In the gas phase, scandium (Sc) has a first ionisation energy of 6.56 eV as a free atom. The first ionisation energy of fluorine (F) is 17.42 eV. What is the first ionisation energy of molybdenum (Mo)? It is 7.09 eV. The first ionisation energy of calcium (Ca) is 6.11 eV. The first ionisation energy of terbium (Tb) is 5.86 eV. What is the first ionisation energy of niobium (Nb)? It is 6.76 eV. Tables give the first ionisation energy of francium (Fr) as 4.07 eV. What is the first ionisation energy of iridium (Ir)? It is 8.97 eV. Praseodymium (Pr)'s first ionisation energy is 5.47 eV. Dysprosium (Dy) has a first ionisation energy of 5.94 eV.